First-principles data

| Compound | Symmetry | Case | Method | Remark | Result | expt. |
|---|---|---|---|---|---|---|
| tetragonal MoO₂(101) grown on MgF₂(110) | - | - | r²SCAN+rVV10 | - | shortest distance across 2.00 Å; interface dipole -1.30 eV | - |
| Y₃NiZn₂ | Pnma | - | DFT (r2SCAN) | - | electrons per atom (filled shells, Y 4d) 2.4; band centre from the Fermi level (filled shells, Y 4d) -1.62 eV; electrons per atom (filled shells, Ni 3d) 8.9; band centre from the Fermi level (filled shells, Ni 3d) -1.95 eV; electrons per atom (filled shells, Zn 3d) 9.9; band centre from the Fermi level (filled shells, Zn 3d) -7.22 eV | - |
| LaCuSi | P6₃/mmc | uniaxial strain ε = -3% along [112̄0] | DFT (PBEsol) | - | volume 21 Å³ per atom | unstrained LaCuSi (P63/mmc): volume = 21.41 Å³/atom (diffraction) |
| Sr5N2Se2 | C2/m | -3% biaxial strain in the (001) plane | hybrid DFT (HSE06) | - | calculated band gap 1.6 eV | - |
| RuPd₄Zn₅ | Pmmm | - | DFT (r2SCAN) | - | bulk modulus 168 GPa | - |
| K₂UAs₂Se₆ | P1̄ | - | r²SCAN+rVV10 | - | sizes of spin moments (with spin-orbit coupling, U) 1.83 μB | - |
| MoO₃ (molybdenum trioxide) | P4/nmm | n-type carriers | r²SCAN with spin–orbit coupling | The undoped crystal's own electrons and holes change the coefficient by 10 μV/K or more up to 10¹⁹ per cm³ at 300 K, up to 10²⁰ at 600 K and up to 10²⁰ at 900 K, and the second set's often at heavier doping and lower temperature too. Those values hang on the gap, and on giving electrons and holes the same relaxation time. r2SCAN usually makes a gap too narrow. HSE06 gives these bands a gap of 0.82 eV | Seebeck coefficient at 600 K (doping 1e+18 per cm³) -123 μV/K; Seebeck coefficient at 600 K (doping 1e+19 per cm³) -128 μV/K; Seebeck coefficient at 600 K (doping 1e+20 per cm³) -128 μV/K; Seebeck coefficient at 600 K (doping 1e+21 per cm³) -26 μV/K | - |
| Y3Rh4Zn4 | Immm | - | DFT (r2SCAN) | - | colour CIELAB (L*) 84; colour CIELAB (a*) 0.00; colour CIELAB (b*) 1; colour CIELAB (C*) 1 | - |
| HfN(100) grown on NaF(100) | - | - | r²SCAN+rVV10 | - | shortest distance across 2.35 Å; interface dipole 2.60 eV | - |
| ordered PbSe₀.₆Te₀.₄ | C2/m | under 1.5 GPa pressure | DFT (PBEsol) | - | calculated band gap 0.3 eV | - |
| CuAuF₆ | R3̄ | - | DFT (r2SCAN) | - | highest phonon frequency 577 cm-1; highest longitudinal phonon frequency at gamma 577 cm-1; mean phonon frequency 260 cm-1; Debye temperature of the mean phonon frequency 499 K; widest phonon gap 0 cm-1; zero point energy 48.4 meV/atom | - |
| cubic ZrO₂(110)/Ca₂Nb₂O₇(110) | - | - | r²SCAN+rVV10 with HSE06 band edges | - | valence offset (film less substrate) -0.748 eV; conduction offset (film less substrate) 1.32 eV | - |
| SrPt₆B₄ | P3̄m1 | - | DFT (r2SCAN) | - | resistivity times mean free path along worst axis 18.5 ×10⁻¹⁶ Ω m² | - |
| SrSiF₆ (strontium hexafluorosilicate) | R3̄m | - | r²SCAN with spin–orbit coupling | - | r2SCAN gap with the coupling 8.69 eV | - |
| CuZn₂InSe₄ | I4̄2m | 300 K | DFT (r2SCAN) | - | cubic forces at classical thermal displacements percent of harmonic 22; four phonon percent of heat carrying phonons scattering 15; tunnelling percent of conductivity 2 | - |
| NiMnSb(110) grown on CdCN₂(011̄2) | - | - | r²SCAN+rVV10 | this method failed a lab check: work of separation | work of separation 0.864 J/m² | - |
| Zr₄CuSi₄ | C2/m | (010) face, terminated by Zr₄CuSi₄ over Zr₄CuSi₄ | DFT (r2SCAN) | - | work function 4.0 eV | - |
| Pnma SrV2O6(001) on Fd-3m Ge(110) | - | - | r²SCAN+rVV10 with HSE06 band edges | - | valence offset (film less substrate) -3.98 eV; conduction offset (film less substrate) -0.447 eV | - |
| Y₄ZrSb₅ | I4/mmm | Sb-121 Moessbauer spectrometry | r²SCAN+rVV10 | - | mean isomer shift against InSb 1.50 mm/s | - |
| YSeS | Cm | - | DFT (PBEsol) | without LO-TO splitting | highest zone-center phonon frequency 391 cm⁻¹ | - |
| Bi₆FeP₂O₁₄F₂ | C2/c | - | r²SCAN+U | - | energy above hull 67 meV/atom; density 7.25 g/cm³; formation energy with spin-orbit coupling -1.757 eV/atom | - |
| La₄RuAu₃ | Pm | - | DFT (r2SCAN) | - | permittivity at 633 nm (ε1) -2.9; permittivity at 633 nm (ε2) 17 | - |
| Sc₂NiIn₈ | P4/mmm | - | DFT (PBEsol) | - | elastic constant C33 122.1 GPa; elastic constant C44 25.08 GPa; Poisson's ratio (Hill average) 0.311; longitudinal speed of sound in a polycrystal 3.884 km/s; transverse speed of sound in a polycrystal 2.034 km/s; elastic Debye temperature 244.8 K | - |
| amorphous CoCrB alloy (atomic ratio Co:Cr:B = 55:22:23) | - | - | DFT (r2SCAN) | a learned potential made the glass | density 7.70 g/cm³ | - |
| Ca₂Rh₅GaSi₂ | P4/mbm | - | DFT (r2SCAN) | - | field gradient Vzz (Ca) 3.25 ×10²¹ V/m²; field gradient's asymmetry (Ca) 0.95; quadrupole coupling size (Ca) 3.20 MHz; highest NQR line (Ca) 0.621 MHz; field gradient Vzz (Ga) 5.36 ×10²¹ V/m²; field gradient's asymmetry (Ga) 0.00 | - |
| NaSrSb | P6₃/mmc | - | TPSSh | - | calculated band gap 0.3 eV | - |
| ordered GeSe₀.₅S₀.₅ | Pmc2₁ | S-on-Se antisite defect (S_Se), optimal growth conditions for forming the defect | r²SCAN+rVV10 with HSE06 band edges | - | formation energy with Fermi level at valence band top (charge 0) -0.10 eV | - |
| B2 AuMg | - | +0.75% biaxial strain parallel to (001) | DFT (PBEsol) | - | density of states within about 0.2 eV of the Fermi level 0.282 states/eV per atom; mean Fermi velocity 13.42 10⁵ m/s; energy relative to the unstrained cell 0.081 meV/atom; mean in-plane stress, positive in tension 0.317 GPa | - |
| K5AuI4 | C2/m | - | DFT (r2SCAN) | - | mean distance from I to its 6 nearest neighbours 3.529 Å | - |
| Cr3Fe3Ir2N2 | Fmmm | - | DFT (r2SCAN) | doubtful: the run may have ended in a false, metastable or unconverged electronic or spin state | mean distance from Fe to its 2 nearest neighbours 1.957 Å | - |
| As1.917Ni0.083Se3 | P21/c | random alloy | r²SCAN+rVV10 | - | mean sizes of spin moments in atomic spheres (Ni) 0.84 μB | - |
| ZrS | P4/nmm | - | GFN1-xTB (tight binding) | - | lowest optical phonon at the zone centre (negative if imaginary) -29.39 cm⁻¹ | - |